DFT results

[PET-OMAD-S (machine-learned potential)] In4P3Sb in P-43m: K0 = 57 GPa
[PBEsol] B2 TiRu in Pm-3m: K0 = 235 GPa
[PET-OMAD-S (machine-learned potential)] tetragonal ordered YSe0.5S0.5 in No. 123: K0 = 95 GPa
[LDA] trigonal Mg3As2: K0 = 59 GPa
[PBEsol] B1 PbS, started as Pmmn: K0 = 60 GPa [measured: bulk modulus 51 GPa (alpha, rock salt (B1), angle-dispersive powder XRD in DAC)]
[PET-OMAD-S (machine-learned potential)] Sc3TiN4 in Pm-3m: K0 = 234 GPa
[r2SCAN+rVV10] monoclinic CuSiO2F2 in No. 11: K0 = 38 GPa
[PBE] B1 KF: K0 = 30 GPa [measured: bulk modulus 30.5 GPa]
[PBEsol] tetragonal ordered GaP0.5Sb0.5 in No. 122: K0 = 66 GPa
[PET-OMAD-S (machine-learned potential)] cubic ordered La3Al0.5In0.5N in No. 225: K0 = 65 GPa
[PET-OMAD-S (machine-learned potential)] rhombohedral MgGeN2 in No. 166: K0 = 193 GPa
[PET-MAD-S 1.6 (machine-learned potential)] Cs2SiF6 in Fm-3m: K0 = 20 GPa
[r2SCAN+rVV10] rhombohedral NaBO2 in No. 167: K0 = 58 GPa
[PBEsol] cubic ordered CaTe0.75S0.25 in No. 221: K0 = 44 GPa
[r2SCAN] trigonal CuMnGe in No. 156: K0 = 96 GPa
[r2SCAN] NaOH in Cmcm: K0 = 44 GPa